First-principles data

formula & symmetry & case & observed & functional & remark & result \\
\hline
α-Si$_{3}$N$_{4}$ & - & Ga replacing Si, site 6c at 0.09 0.83 0.29 & - & r2SCAN with HSE06 band edges & further charges may be stable & (0/1−) level relative to the valence band maximum 1.14 eV; (0/1−) level's depth below the conduction band minimum 4.99 eV \\
orthorhombic GaPt$_{6}$Mg$_{5}$ & No. 71 & - & - & r2SCAN meta-GGA & - & reflectivity at 450 nm 56 %; reflectivity at 550 nm 57 %; reflectivity at 633 nm 61 %; reflectivity at 650 nm 61 % \\
rhombohedral Gd$_{6}$TeO$_{12}$ & No. 148 & - & - & HSE06 hybrid DFT & - & magnetic moment 2.2 μ_B/atom \\
tetragonal In$_{3}$ZnPd$_{4}$ & No. 123 & - & - & r2SCAN meta-GGA & - & ρλ along the worst axis 12.2 ×10⁻¹⁶ Ω m² \\
orthorhombic SnGa$_{2}$GeS$_{6}$ & No. 43 & - & - & HSE06, corrected for spin-orbit coupling & - & calculated bandgap energy 2.1 eV \\
monoclinic Au$_{2}$MgF$_{8}$ & No. 12 & - & - & TASK & doubtful & effective mass of electrons 1.51 m₀ \\
orthorhombic PbCsCl$_{3}$ & No. 62 & - & PbCsCl3 (Pm-3m): volume = 35.22 Å³/atom (diffraction) & r2SCAN+rVV10 & - & average volume per atom 35 Å3/atom \\
ilmenite-type MgGeO$_{3}$ & No. 148 & - & bulk modulus = 187 GPa (ilmenite structure, isothermal, pressure derivative assumed 4, static compression) & r2SCAN, Reuss's bound at 300 K & - & bulk modulus (Reuss bound) at 300 K calculated with r²SCAN 177.3 GPa \\
hexagonal In$_{3}$Cu$_{2}$PdLa$_{3}$ & No. 189 & - & - & r2SCAN meta-GGA & - & reflectivity at 450 nm 52 %; reflectivity at 550 nm 58 %; reflectivity at 633 nm 54 %; reflectivity at 650 nm 54 % \\
orthorhombic In$_{5}$Cu$_{2}$Ca & No. 71 & - & - & r2SCAN meta-GGA & - & zz component of the Ca electric-field-gradient tensor in its principal axis system 1.08 ×10²¹ V/m²; Ca quadrupolar asymmetry parameter η$_{Q}$ 0.29; absolute value of the nuclear quadrupole coupling constant of calcium 1.07 MHz; highest nuclear quadrupole resonance frequency of calcium 0.227 MHz; zz component of the Cu electric-field-gradient tensor in its principal axis system 1.23 ×10²¹ V/m²; Cu quadrupolar asymmetry parameter η$_{Q}$ 0.47 \\
YCo$_{0.5}$Ge$_{0.5}$ & No. 63 & substitutionally disordered alloy & - & r2SCAN meta-GGA & - & formation enthalpy -0.5 eV per atom \\
hexagonal GaIn$_{3}$Zr$_{5}$ & No. 193 & - & - & r2SCAN meta-GGA & - & absolute value of the nuclear quadrupole coupling constant of gallium 16.4 MHz; highest nuclear quadrupole resonance frequency of gallium 8.20 MHz \\
WNi2Si3 & Pmc21 & +1.5% biaxial strain in the (100) plane & - & r2SCAN meta-GGA & - & electronic DOS in a window of about ±0.4 eV centered on the Fermi energy 0.259 states/eV per atom; strain energy 4.777 meV/atom; average of the two in-plane principal stresses (tension taken as positive) 3.849 GPa \\
tetragonal PtBaGe$_{3}$ & No. 107 & - & - & r2SCAN meta-GGA & - & spectral width of the hyperbolic region 0.00 eV; chroma in the L*a*b* color space 3; CIELAB L* 76; CIE a* 2; b* value -2; smallest principal value of ħω_p 3.99 eV \\
trigonal Sn$_{2}$Zn$_{4}$SeTe$_{5}$ & No. 156 & - & - & DFT (PBEsol) & - & average volume per atom 24 Å3/atom \\
hexagonal SnZnCe & No. 194 & - & - & r2SCAN meta-GGA & - & B$_{0}$ 62 GPa \\